DFT results

compound; space group; case; method; result; experiment
Ti5Si2As2; Cmce; -; DFT (r2SCAN); resistivity times mean free path along worst axis 53.0 ×10⁻¹⁶ Ω m²; -
Sc6Rh5Al7; P63/mcm; -; DFT (r2SCAN); "interband ε2 (0.5 eV) 77; interband ε2 (0.75 eV) 54; interband ε2 (1 eV) 38; interband ε2 (1.25 eV) 40; interband ε2 (1.5 eV) 31; interband ε2 (2 eV) 16"; -
SnK2O3; No. 62; -; DFT (r2SCAN); static dielectric constant 8.0; -
AgNbO3/NaNbO3 interface, strained to BiGa0.5Sc0.5O3 (001); -; -; a dielectric-dependent hybrid with spin–orbit coupling; "hole barrier from the first layer into the second 0.723 eV; computed first layer's gap 2.27 eV; computed second layer's gap 3.29 eV"; -
GaIn2MnO6; No. 1; -; r2SCAN+U; "elastic constant (C45) -2.0 GPa; elastic constant (C46) 3.0 GPa; elastic constant (C56) -11.3 GPa"; -
CsTa3O12Se2; No. 164; -; DFT-PBE; "lattice constant a 5.595 Å; lattice constant c 11.003 Å"; a = 5.515, c = 10.571 Å (293 K, diffraction)
Al2ZnTe4 (110) surface; No. 82; outermost layer half a plane of AlTe2, subsurface Te; r2SCAN+rVV10; "filled surface states above valence top 0.55 eV; empty surface states below conduction bottom 0.20 eV; tensile surface stress averaged over directions 0.3 N/m"; -
Cu4Ge; No. 87; -; DFT (r2SCAN); formation energy 0.02 eV/atom; -